According to lab measurements, CoFe2O4 (Fd-3m, 298 K) has a formation enthalpy of -1089 kJ/mol.

According to lab measurements, UO3 (Pm-3m, 298.15 K) has a formation enthalpy of -1209 kJ/mol.

In the laboratory, Li2W0.9Mo0.1O4 (R-3, 298.15 K) shows a formation enthalpy of -1590 kJ/mol.

In the laboratory, Na2Se (Fm-3m) shows a formation enthalpy of -343 kJ/mol.

According to lab measurements, YCl3 (C2/m, 298 K) has a formation enthalpy of -1006 kJ/mol.

According to lab measurements, LaZn (Pm-3m, powder, 298 K) has a formation enthalpy of -59.99 kJ/mol.

According to lab measurements, FeAg2SnS4 (I-42m, 298 K) has a formation enthalpy of -322.1 kJ/mol.

According to lab measurements, Ga2S3 (Cc, 298 K) has a formation enthalpy of -516 kJ/mol.

According to lab measurements, CdS (P63mc, powder, 298 K) has a formation enthalpy of -148.8 kJ/mol.

According to lab measurements, CsCl (Pm-3m, 298 K) has a formation enthalpy of -447.3 kJ/mol.

According to lab measurements, NaBr (Fm-3m, 298 K) has a formation enthalpy of -359.9 kJ/mol.

In the laboratory, InSb (F-43m, 298 K) shows a formation enthalpy of -31 kJ/mol.